Calculated properties

1. trigonal Mn2YbSb2 (space group P-3m1): AM05+U volume 23.9 Å3/atom [measured: volume = 26.35 Å³/atom (diffraction)]
2. monoclinic Ni3P2 (space group C2/m): r2SCAN r²SCAN fraction of the positive part of CTE(300 K) compensated by modes with γ_i < 0 0.00 %, r2SCAN full-QHA average linear CTE at 300 K 15.4 ×10⁻⁶ K⁻¹, thermal mismatch stress per kelvin on silicon (r2SCAN thermal expansion) 3.04 MPa/K
3. trigonal Ga2Ni3Mn (space group P-3m1): r2SCAN lowest zone-center optical phonon frequency (negative if imaginary) 86.24 cm⁻¹
4. tetragonal Pt2Mn3 (space group P4/mmm), uniaxial strain ∥ [100]: -1%: PET-OMat-S (machine-learned potential) (remark: not the ground state) lowest zone-center optical phonon frequency (negative if imaginary) 42.30 cm⁻¹
5. monoclinic Pa2CeCs2Se6 (space group C2/m): r2SCAN+rVV10 Fermi-level density of states g(E_F) in the presence of SOC 0.51 per eV per atom
6. orthorhombic ZrHfCN (space group Pmn2_1): PBEsol lowest zone-center optical phonon frequency (negative if imaginary) 45.19 cm⁻¹, λ_e-ph 0.428, electron MFP at 300 K 7.498 nm
7. Cs2KCmCl6 (space group Fm-3m): r2SCAN+rVV10 Cm magnetic moment 6.65 μB
8. Sr2MgSb2 (space group Cmc21), Mg on Sr's site, site 4a at 0 0.03 0, in the growth that favours it most: r2SCAN+rVV10 with HSE06 band edges defect formation energy E^f for a mid-gap Fermi level 0.85 eV
9. Li4Ni3Mn(PO4)4 (space group Pm): Boltzmann equation in r2SCAN+U wave-like tunneling fraction of the lattice thermal conductivity at 300 K from the Boltzmann transport equation with r2SCAN+U 13.65 %, r2SCAN+U BTE mode-averaged phonon linewidth normalized by frequency at 300 K 4.07 %
10. LaBrI2 (space group P21/m), (110) surface, 11.6 Å film: BLYP+D3(BJ) surface ionisation energy 5.91 eV
11. tetragonal Ga2MgGeN4 (space group I-42m), V_Ge: HSE06 (remark: further charges may be stable) (4+/3+) transition level above the valence band 0.70 eV, (4+/3+) transition level below the conduction band 2.73 eV, (3+/2+) triple donor level above the valence band 0.79 eV, (3+/2+) triple donor level below the conduction band 2.63 eV, (2+/+) double donor level above the valence band 1.26 eV, (2+/+) double donor level below the conduction band 2.17 eV
12. CaRuO3 (space group Cmcm): r2SCAN dω/dP of the highest-frequency phonon 5.4 cm-1/GPa, γ_i of the highest-frequency mode 1.28, min. Grüneisen γ (modes ≥ 50 cm-1) 0.7, bulk modulus (K) 173 GPa
13. tetragonal Mg2Ca3 (space group P4/mbm): r2SCAN reflectivity (450 nm) 67 %, reflectivity (550 nm) 82 %, reflectivity (633 nm) 83 %, reflectivity (650 nm) 84 %
14. rhombohedral Tl2Li3 (space group R-3m): r2SCAN unscreened free-electron (Drude) plasma energy 5.52 eV, minimum Drude plasma frequency over polarization directions 4.50 eV, lowest plasmon frequency 10.41 eV, −ε′/ε″ (633 nm) 0.05, α_s (opaque sample) 38 %, fraction of daylight transmitted by a 10-nm-thick film 22 %
15. tetragonal Fe2CrCSn (space group P4/mmm), under biaxial strain of +1% in the (001) plane: rVV10 magnetization M 0.78 Bohr magnetons per atom
16. orthorhombic Pd3S (001)/t-ZrO2 (100) interface: r2SCAN+rVV10 shortest interfacial contact distance 2.12 angstrom